Computed values

* CaMg2As2 (space group P-3m1), +0.75% biaxial strain in the (0001) plane: DFT (PBEsol) a 4.370 Å, lattice parameter c 7.008 Å, density ρ 3.417 g/cm³, avg. NN distance r_NN 2.736 Å, minimum distance from As to its nearest neighbors 2.655 Å, longest As bond length in the first coordination shell 3.058 Å [measured: unstrained CaMg2As2 (Al2CaSi2 type, P-3m1): density = 3.4 g/cm³ (X-ray density); unstrained CaMg2As2 (CaAl2Si2 type, trigonal, P-3m1): a = 4.34, c = 7.13 Å (literature diffraction)]
* NaLaHf2O6 (space group Fm-3m, cubic): hybrid DFT (HSE06) calculated minimum direct band gap 4.67 eV
* wurtzite ZnS (space group P63mc, hexagonal), (0001) biaxial strain, ε_∥ = +1.6%, ε_⊥ = 0: DFT (PBEsol) calculated VBM–CBM gap 2.05 eV [measured: unstrained ZnS (2H, P63mc): band gap = 3.91 eV (2 K, gap at Gamma)]
* NbPtSi (space group Pnma, orthorhombic): DFT (PBE) net magnetization 0.00 μ_B/atom
* orthorhombic SrHfO3 (space group Pnma, orthorhombic): r²SCAN+rVV10 density ρ 7.71 g/cm³, decomposition energy ΔE_d (compound minus competing phases) -51 meV per atom, cohesive energy E_c 7.15 eV atom⁻¹ [measured: density = 7.6 g/cm³ (orthorhombic perovskite)]
* K2Ti(BO3)2 (space group R-3m, rhombohedral): DFT (r2SCAN) high-frequency dielectric constant ε_∞ (r2SCAN) 3.48
* KCu2F5 (space group Cmmm, orthorhombic): DFT (r2SCAN) calculated minimum direct band gap 1.26 eV
* Hg2In4SeS7 (space group R3m, rhombohedral): the Wannier-Mott model (on r²SCAN's masses and permittivity) exciton Bohr radius (Wannier-Mott model) 60.9 Å, Wannier–Mott exciton Rydberg energy Ry* 0.015 eV
* CsLi2BP2 (space group I4/mmm, tetragonal): hybrid DFT (HSE06) calculated minimum direct band gap 2.57 eV
* AgPbF3 (space group R3c, rhombohedral): r²SCAN+rVV10 net magnetization 0.00 μ_B/atom
* Ac2NiMnO6 (space group Fm-3m, cubic): r²SCAN+U magnetic polarization J 0.48 T
* Sr2GeS4 (space group P21/m, monoclinic): hybrid DFT (HSE06) calculated minimum direct band gap 3.50 eV
* NaReO3 (space group Pm-3m, cubic): DFT (PBEsol) mean atomic volume 11.3 A^3/atom
* defect chalcopyrite CdGa2Se4: G0W0 with the Wannier-Mott model (from r²SCAN) (remark: with the binding by the Wannier-Mott model) calculated optical band gap (G0W0-BSE) 2.76 eV [measured: band gap = 2.43 eV]
* In3Al2N5 (space group R3m), Pb substituting for In (site 2 of 3), 1 in 12: PBE0 (remark: doubtful) net spin magnetic moment per cell 0.250 μ_B, highest spin magnetic moment among all atomic sites 0.088 μ_B
* chromatite (CaCrO4): r²SCAN, of the electrons alone, at long wavelengths refraction index 1.847, birefringence 0.104
* ZrIr2Be2 (space group I4/mmm, tetragonal): DFT (r2SCAN) density ρ 11.98 g/cm³, cohesive energy E_c 6.22 eV atom⁻¹, total density of states (TDOS) at E_F 0.29 per eV per atom
* LiLa2TaO6 (space group C2/m, monoclinic): DFT (r2SCAN) E_form -3.38 eV atom⁻¹
* LiPt3 (space group Pm-3m, cubic): DFT (PBEsol) C44 126.9 GPa, Poisson's ratio (Hill) 0.300, polycrystalline P-wave velocity 4.434 km s⁻¹, v_t (polycrystal) 2.369 km s⁻¹, Debye temperature from elastic constants 326.9 K
* LiSrSb (space group Pnma, orthorhombic): hybrid DFT (HSE06) calculated VBM–CBM gap 1.18 eV
* InGaAl2N4 (space group P-42m, tetragonal): DFT (PBEsol) v_t (polycrystal) 4.236 km s⁻¹, Debye temperature from elastic constants 616.7 K
* ZnCo2MnO4 (space group Pmn21, orthorhombic): r²SCAN+U+rVV10 E_form -1.50 eV atom⁻¹
* half-Heusler LiBeBi: DFT (r2SCAN) density ρ 6.28 g/cm³, cohesive energy E_c 2.60 eV atom⁻¹
* ordered Sn0.5Ge0.5Se (space group P21/m, monoclinic): DFT (r2SCAN) net magnetization 0.00 μ_B/atom